With SevenNet-0+D3(BJ) (machine-learned potential), we obtain for CsKAg2Te2 (P-3m1) a lowest optical phonon at the zone centre (negative if imaginary) of 32.73 cm⁻¹.
Calculations on MoCr7 (I4/mmm) (-2% equibiaxial strain in (001)) with hybrid DFT (HSE06) yield a lowest optical phonon at the zone centre (negative if imaginary) of -53.64 cm⁻¹.
With HSE12+SOC, we obtain for B2 AuMg (+1.5% equibiaxial strain in (001)) (remark: doubtful: the k-mesh, or the interpolation on it, may be too coarse) a lowest optical phonon at the zone centre (negative if imaginary) of 193.5 cm⁻¹.
With r²SCAN+D3(BJ), we obtain for Li2TiF6 (P-31m) (+3.38% shear strain between [0001] and [1-100]) a lowest optical phonon at the zone centre (negative if imaginary) of 181.3 cm⁻¹, a mean electronic relative permittivity of 2.476 and a long-wavelength refractive index (mean over directions) of 1.574.
Calculations on Pt5Pb3 (Cmmm) with DFT (PBEsol) yield a lowest optical phonon at the zone centre (negative if imaginary) of -38.41 cm⁻¹.
With DFT (r2SCAN), we obtain for B2Se3 (boron selenide) (Cmc21) a lowest optical phonon at the zone centre (negative if imaginary) of 95.57 cm⁻¹, a mean electronic relative permittivity of 7.811 and a long-wavelength refractive index (mean over directions) of 2.795.
With hybrid DFT (HSE06), we obtain for TaMoN2 (Pmm2) a lowest optical phonon at the zone centre (negative if imaginary) of 184.7 cm⁻¹.
With EAM (force field), we obtain for Ti2Ag (I4/mmm) (uniaxial strain ε = -1.5% along [001]) a lowest optical phonon at the zone centre (negative if imaginary) of 116.3 cm⁻¹.
With hybrid DFT (HSE06), we obtain for A15 V3Sn (+1% equibiaxial strain in (001)) a lowest optical phonon at the zone centre (negative if imaginary) of 86.30 cm⁻¹.
Calculations on Sn2Pb3Si3 (Cmm2) (-0.5% equibiaxial strain in (001)) with PET-MAD-S 1.6 (machine-learned potential) yield a lowest optical phonon at the zone centre (negative if imaginary) of 22.98 cm⁻¹.
Calculations on LaAgPdAu (Pmmm) with PET-OMAD-S (machine-learned potential) (remark: doubtful: it relaxed to a cell whose proportions differ from the given one's by over 8%) yield a lowest optical phonon at the zone centre (negative if imaginary) of -46.87 cm⁻¹.
With DFT (PBEsol), we obtain for ScZnRhO4 (Imma) a lowest optical phonon at the zone centre (negative if imaginary) of 102.8 cm⁻¹.
Calculations on SrCaZn2Si2 (P-3m1) with DFT (PBEsol) yield a lowest optical phonon at the zone centre (negative if imaginary) of 94.62 cm⁻¹.
Calculations on Fr2CuAgTiTe4 (C222) with hybrid DFT (HSE06) yield a lowest optical phonon at the zone centre (negative if imaginary) of 22.44 cm⁻¹.
Calculations on Zn5Se4Te (I-4m2) (+2% biaxial strain in the (100) plane, other dimensions held) with DFT (PBEsol) yield a lowest optical phonon at the zone centre (negative if imaginary) of 46.82 cm⁻¹.
Calculations on Ba3STe2 (P-3m1) with DFT-LDA yield a lowest optical phonon at the zone centre (negative if imaginary) of 59.04 cm⁻¹.
With PET-OMat-S (machine-learned potential), we obtain for TaNbPt4Al6 (I4/mmm) a lowest optical phonon at the zone centre (negative if imaginary) of 56.98 cm⁻¹.
With DFT-LDA, we obtain for V2Ga (Cmcm) a lowest optical phonon at the zone centre (negative if imaginary) of 163.5 cm⁻¹.
With DFT (r2SCAN), we obtain for MnCoPtNi (Pmmm) (+1.5% equibiaxial strain in (001)) a lowest optical phonon at the zone centre (negative if imaginary) of 149.5 cm⁻¹.
With PET-OMAD-S (machine-learned potential), we obtain for Ag2Ga3Al3 (R32) a lowest optical phonon at the zone centre (negative if imaginary) of 47.04 cm⁻¹.
With r²SCAN+D3(BJ), we obtain for BiSbSeTe2 (P2/m) (+1.5% uniaxial strain along [010], other dimensions held) a lowest optical phonon at the zone centre (negative if imaginary) of 38.75 cm⁻¹.
Calculations on ScCdNi4 (F-43m) (uniaxial strain ε = +2% along [001]) with DFT (r2SCAN) yield a lowest optical phonon at the zone centre (negative if imaginary) of 128.2 cm⁻¹.
Calculations on CuSbS (C2/m) (pressurized to 3 GPa) with DFT (r2SCAN) yield a lowest optical phonon at the zone centre (negative if imaginary) of 29.98 cm⁻¹.
With SG4, we obtain for MoPt2-type VPt2 (-2.25% equibiaxial strain in (010)) a lowest optical phonon at the zone centre (negative if imaginary) of 111.1 cm⁻¹.
Calculations on 2H-WSe2 (P63/mmc) with r²SCAN+rVV10 yield a lowest optical phonon at the zone centre (negative if imaginary) of 21.81 cm⁻¹, a mean lattice thermal conductivity at 300 K of 39.77 W/(m K), a lattice thermal conductivity across the c axis at 300 K of 58.33 W/(m K) and a mean lattice thermal conductivity at 300 K with a single isotope of each element of 42.78 W/(m K). When it is measured, the thermal conductivity is 2.45 W/(m K) (along c, 295 K, time-domain thermoreflectance) and the thermal conductivity is 40 W/(m K) (in the basal plane, 295 K, time-domain thermoreflectance).
Calculations on In4BP5 (R3m) (on the lattice of Ga4BP5) with PET-OMAD-S (machine-learned potential) yield a lowest optical phonon at the zone centre (negative if imaginary) of -46.81 cm⁻¹.
Calculations on Cs2KInBr4 (P2/m) with DFT (r2SCAN) yield a lowest optical phonon at the zone centre (negative if imaginary) of 13.45 cm⁻¹, a mean electronic relative permittivity of 2.956 and a long-wavelength refractive index (mean over directions) of 1.719.
Calculations on TaCr2N (Cmmm) with DFT (PBEsol) yield a lowest optical phonon at the zone centre (negative if imaginary) of 152.4 cm⁻¹.
Calculations on MgCdZn3S5 (R3m) (uniaxial strain ε = +2% along [1-100]) with DFT (r2SCAN) yield a lowest optical phonon at the zone centre (negative if imaginary) of 35.72 cm⁻¹.
With optB88-vdW, we obtain for YScO3 (yttrium scandate) (Imma) a lowest optical phonon at the zone centre (negative if imaginary) of -101.0 cm⁻¹.
With DFT (PBEsol), we obtain for Cs2HfCl4Br2 (C2/m) a lowest optical phonon at the zone centre (negative if imaginary) of 33.15 cm⁻¹, a mean electronic relative permittivity of 3.253 and a long-wavelength refractive index (mean over directions) of 1.804.
Calculations on CCl2F2 (CFC-12) (Fdd2) with rVV10 yield a lowest optical phonon at the zone centre (negative if imaginary) of 19.49 cm⁻¹.